First-principles data

1. ScPtAl [Pnma]: PBE formation energy -1.14 eV/atom
2. Nb6C3Te5 [Cm]: PBE formation energy -0.49 eV/atom
3. BaPdPb3 [I4mm]: r2SCAN formation energy -0.56 eV/atom
4. Co2MnAl [Fm-3m]: r2SCAN formation energy -0.36 eV/atom [measured: Co2MnAl (alloy, Pm-3m): formation enthalpy = -110.4 kJ/mol (298 K, high-temperature direct synthesis calorimetry)]